Computed values

* CuBS2 in Pmc2_1, No. 26: DD-r2SCANH with spin-orbit coupling computed band gap 2.4 eV [experimental value: CuBS2 (I-42d): band gap = 3.61 eV (powder, UV-Vis diffuse reflectance)]
* AuGaO2 in P6_3/mmc, No. 194: DFT-r2SCAN computed band gap 0.3 eV